DFT results

Ag8BaS5 (space group P21/m) / DFT (r2SCAN) / number of 4d electrons per silver atom in filled states: 9.8 / centre of gravity of the occupied Ag 4d states with respect to the top of the valence band: -4.21 eV / number of 5p electrons per barium atom in filled states: 6.0 / centre of gravity of the occupied Ba 5p states with respect to the top of the valence band: -13.19 eV / number of 3p electrons per sulfur atom in filled states: 5.0 / centre of gravity of the occupied S 3p states with respect to the top of the valence band: -3.18 eV
In3LaRh (space group Pnma) / DFT (r2SCAN) / density of states at the Fermi level: 0.52 per eV per atom
GaSnY (space group I41md) / DFT (r2SCAN) / reflectance at a wavelength of 450 nm: 47 % / reflectance at a wavelength of 550 nm: 51 % / reflectance at a wavelength of 633 nm: 59 % / reflectance at a wavelength of 650 nm: 59 %
MoN3Y (space group Ama2), (010)-plane biaxial strain: -1.5% / MN15 / theoretical bandgap: 3.69 eV
SbSe3Te (space group P21/m) / r2SCAN+rVV10 / interband ε2 at 3 eV: 13 / interband ε2 at 5 eV: 6.3
Ru3GaAl2 (space group Cmmm) / DFT (r2SCAN) / D(E) averaged from about 0.2 eV below to about 0.2 eV above EF: 0.776 states/eV per atom
Ba2CaSrTe4 (space group P2/m) / r2SCAN + spin-orbit coupling / intrinsic thermopower at 900 K with a scattering rate proportional to the density of states: -210 μV K⁻¹
C8H6O5Zn (space group C2/c) / r2SCAN and r2SCAN+rVV10 / ε∞: 2.91 / ionic dielectric constant ε_ion: 2.16 / optical refractive index: 1.71 / refractive index anisotropy (Δn): 0.338 / reflectivity below the band gap: 0.068 / clamped-ion polarisability: 18.4 Å³ per formula unit
tungsten tetraboride (space group P63/mmc) / BLYP / incompressibility: 271 GPa; vs experimental value: WB4 (hexagonal hP10, P63/mmc): bulk modulus 262.5 GPa (single crystal, 295 K, single-crystal X-ray diffraction under pressure to 54 GPa)
TlHgGaF6 (space group P312) / DFT (r2SCAN) / average atomic basin volume of thallium from Bader analysis: 32.0 Å3 / average atomic basin volume of mercury from Bader analysis: 19.6 Å3 / average atomic basin volume of gallium from Bader analysis: 6.5 Å3 / average atomic basin volume of fluorine from Bader analysis: 15.9 Å3
hexagonal gallium(III) phosphide, temperature: 900, bands: hse06, carriers: electrons, doping: 19 / phonons at Γ and the response to a field (r2SCAN) / zero-frequency dielectric constant ε(0) given to AMSET: 11.1 / effective PO phonon energy ħω_PO: 49 meV
CdCl6Na2Pd (space group P1) / r2SCAN+rVV10 / electron effective mass me* (6° off the b-axis): 2.3 mₑ / electron effective mass along an axis tilted 14 degrees from [1−11]: 5.2 mₑ / electron effective mass along an axis tilted 24 degrees from [10−1]: 35 mₑ